Simulation summary

Sr₂NiSi (space group P2₁/m, no. 11)
functional: r²SCAN
calculated energy gap: 0.00 eV

MnNbVO₆ (space group Cm, no. 8)
functional: HSE06
calculated energy gap: 2.39 eV

LiBaB₉O₁₅ (space group R3c, no. 161)
functional: r²SCAN
calculated energy gap: 6.24 eV

NbVO₄ (space group P2₁/c, no. 14)
functional: HSE06
calculated energy gap: 1.97 eV

Cu2ZrO4 (space group I41/a)
functional: HSE06
calculated energy gap: 2.72 eV

CsLiPbBr4 (space group P21/m)
functional: HSE06
calculated energy gap: 4.38 eV

Pm₆UO₁₂ (space group R-3, no. 148)
functional: HSE06
remark: 4f levels left out
calculated energy gap: 3.58 eV

magnesium germanium nitride (MgGeN₂) (space group R-3m, no. 166)
functional: optB88-vdW
calculated energy gap: 2.33 eV
experiment: MgGeN2 (Pna21): band gap 4.28 eV (film, optical transmittance)

YBiIrSe₅ (space group C2/m, no. 12)
functional: r2SCAN+rVV10
remark: without spin-orbit coupling
calculated energy gap: 0.07 eV

V₂WO₈ (space group P1, no. 1), P1-type order, 30% pairs of dissimilar atoms
functional: r2SCANh
calculated energy gap: 2.11 eV

MgRhCuGa (space group Pmmm)
functional: optB86b-vdW
calculated energy gap: 0.00 eV

Sr₃Fe₂MoO₉ (space group P-3m1, no. 164)
functional: HSE06
calculated energy gap: 2.96 eV

In3Al2P4Sb (space group R3m)
functional: M05
calculated energy gap: 1.72 eV

Sb5O7I (space group P21/c), on the r2SCAN+rVV10 structure
functional: B3LYP
calculated energy gap: 3.97 eV
experiment: optical gap 3.3 eV (2MC, single crystal, 298 K, optical absorption edge)

Ba₄MgTa₁₀O₃₀ (space group Imm2, no. 44)
functional: HSE06
calculated energy gap: 4.07 eV

HfSnWSe₆ (space group P3m1, no. 156)
functional: r2SCAN+rVV10
calculated energy gap: 0.08 eV